Computed values

compound; space group; case; method; remark; result; experimental value
orthorhombic Li4CdP2; Pmm2, #25; -; HSE06; -; calculated lowest direct bandgap 2.01 eV; -
rhombohedral LiF (lithium fluoride); R3m, #160; -; HSE06; -; "calculated lowest direct bandgap 10.87 eV; theoretical density 2.65 g/cm3; energy relative to competing phases 26 meV per atom"; LiF (Fm-3m): band gap = 13.6 eV (direct), density = 2.6 g/cm³ (single crystal, 293 K)
PdAuInSb; P3m1; -; r2SCAN; -; lowest Γ-point phonon frequency excluding acoustic modes (imaginary reported as negative) 71.05 1/cm; -
orthorhombic Ca3Ti2ON4; Immm, #71; -; r2SCAN+rVV10 with independent particles and HSE06's gap, where absorption reaches 1 per μm; -; photon energy at which the absorption coefficient reaches 1 μm⁻¹ 1.96 eV; -
sperrylite (platinum diarsenide); -; -; PBEsol; -; atomic volume 17.9 Å3/atom; volume = 17.71 Å³/atom (diffraction)
FeGeAs2; I-42d; double counting: fixed, kelvin: 600; PBEsol+DMFT at 600 K with a fixed double counting, paramagnetic; -; "DMFT-calculated electronic gap of the paramagnet 0.0 eV; largest long-lived local moment of the paramagnet along a single axis from dynamical mean-field theory 2.5 Bohr magnetons; largest unscreened (instantaneous) local moment along one axis within DMFT 2.74 Bohr magnetons"; -
rhombohedral ordered AlP0.75Sb0.25; R3m, #160; -; PET-MAD-S 1.6 (machine-learned potential); -; atomic volume 22.5 Å3/atom; -
triclinic Pb2HgI6; P-1, #2; -; r2SCAN+rVV10; -; atomic volume 41.5 Å3/atom; -
Rb2AgBiI6; P-3; -; r2SCAN+rVV10; -; atomic volume 41.5 Å3/atom; -
zinc-blende GaAs; F-43m; +1.5% biaxial strain in the (111) plane; HSE06@PBE; -; calculated VBM–CBM gap 0.72 eV; unstrained GaAs (F-43m): band gap = 1.43 eV (bulk)
trigonal LuAgTe2; P3m1, #156; -; r2SCAN, of the electrons alone, at long wavelengths; -; "birefringence 0.072; RI 2.956"; -
ZnBeTe2; Pmn21; -; r2SCAN+rVV10; -; magnetic moment per atom 0.00 μB per atom; -
tetragonal TiRhCoAl; P4mm, #99; -; MACE-MPA-0 (machine-learned potential); -; bulk elastic modulus 190 GPa; -
orthorhombic Na2LiAgTe2; Pmc2_1, #26; -; r2SCAN+rVV10, at 0 K, by one route; -; Ps 23.1 μC/cm²; -
HfTiSi2; P21/m; -; PBEsol; -; electronic DOS in a window of about ±0.2 eV centered on the Fermi energy 0.281 states/eV per atom; -
tetragonal Mo5SiB2 (molybdenum borosilicide); I4/mcm, #140; -; PBE; -; bulk elastic modulus 270 GPa; bulk modulus = 277 GPa (single crystal, isotropic average of single-crystal elastic constants)
tetragonal HfTaNb2N4; P4mm, #99; -; PET-OMat-S (machine-learned potential); without LO-TO splitting; ω_max(Γ) 578 1/cm; -
orthorhombic Cs2Hg3Po4; C222, #21; -; r2SCAN+rVV10; -; "theoretical density 7.95 g/cm3; cohesive energy (E_coh) 1.97 eV atom⁻¹; DOS at EF 0.013 per eV per atom"; -
CoF4; I41/a; -; r2SCAN+U; -; ΔHf -1.69 eV atom⁻¹; -
tetragonal CrZr2NbN4; P4/mmm, #123; -; r2SCAN; -; "theoretical density 7.12 g/cm3; energy relative to competing phases 104 meV per atom; cohesive energy (E_coh) 6.47 eV atom⁻¹; DOS at EF 0.37 per eV per atom"; -
tetragonal CaAg5P; I4/mmm, #139; -; phonons alone in r2SCAN, at 300 K; -; electron MFP at 300 K from r²SCAN 13.8 nm; -
rock-salt RbCl; Fm-3m; -; PBEsol; -; atomic volume 35.1 Å3/atom; volume = 35.63 Å³/atom (diffraction)
hexagonal ScSe (scandium monoselenide); P6_3/mmc, #194; -; r2SCAN+rVV10; -; "theoretical density 5.03 g/cm3; cohesive energy (E_coh) 5.22 eV atom⁻¹; DOS at EF 0.281 per eV per atom"; -
YAuSn; P63mc; on the lattice of YAuGe; PBEsol; -; "mean nearest-neighbour distance 2.719 angstrom; avg. NN distance at the Sn site (3 neighbors) 2.640 angstrom"; -
rhombohedral BaTl4SnPo4; R-3m, #166; -; r2SCAN+rVV10; -; atomic volume 38.4 Å3/atom; -
Ca2Pt3Sn; P6/mmm; -; r2SCAN; -; "theoretical density 9.63 g/cm3; cohesive energy (E_coh) 4.84 eV atom⁻¹; DOS at EF 0.80 per eV per atom"; -
tetragonal MgRu2Si2; I4/mmm, #139; -; r2SCAN; -; "theoretical density 5.99 g/cm3; energy relative to competing phases 33 meV per atom; cohesive energy (E_coh) 5.27 eV atom⁻¹; DOS at EF 0.19 per eV per atom"; -
ZnTe doped to 10^18.82 cm⁻³ with phosphorus and grown at 850 °C with the anion chemical potential a fraction 0.55 of the way from the anion-poor to the anion-rich limit; -; -; VASP (PBEsol); -; "decimal logarithm of the hole number density per cubic centimetre 18.91; acceptor ionization energy 0.0447 eV; log10 of the compensating charge concentration in cm⁻³ 12.39; μ − μ_sat -0.469 eV"; -
hexagonal close-packed lithium metal; -; +3% uniaxial strain parallel to [0001]; revPBE+D3(BJ); -; atomic volume 17.6 Å3/atom; unstrained Li (P63/mmc): volume = 21.34 Å³/atom (78 K, diffraction)
orthorhombic NaB2AsO6; Fdd2, #43; -; r2SCAN; -; "theoretical density 3.35 g/cm3; energy relative to competing phases 101 meV per atom; cohesive energy (E_coh) 5.35 eV atom⁻¹"; -
wurtzite InSb; P63mc; started as Cmc21; PBE; -; atomic volume 36.1 Å3/atom; InSb (F-43m): volume = 33.85 Å³/atom (diffraction)
orthorhombic Tb3Pd4Ge4; Immm, #71; -; PBE; -; atomic volume 19.1 Å3/atom; -